Computed values

r2SCAN run on Nb2 Rh5 (Cmmm) finished: calculated energy band gap = 0.00 eV
HSE06 run on Ca1 Co4 Fe4 O24 Sr7 (R3m) finished: calculated energy band gap = 0.00 eV
HSE06 run on Cr1 Se2 (Pa3̄), with the lattice vectors of CrS₂ finished: calculated energy band gap = 0.00 eV [lab value: Cr1 Se2 (1H (trigonal prismatic) monolayer, P63/mmc): band gap 0.75 eV (monolayer, film, nanostructure, scanning tunneling spectroscopy)]
B3PW91 run on Ga4PAsSb2 (Pmm2), +1.5% uniaxial strain along [010] finished: calculated energy band gap = 1.01 eV
r2SCAN run on (0 1 0) Al2 Ga1 Ru3 surface (Cmmm), 12.6 Å slab finished: calculated energy band gap = 0.00 eV
r2SCAN run on Ba1 La1 N4 (C2) finished: calculated energy band gap = 0.00 eV
r2SCAN run on Mg2TeO5 (C2/c) finished: calculated energy band gap = 3.27 eV
r2SCAN run on Al2 In1 N4 Sc1 (I4̄) finished: calculated energy band gap = 3.02 eV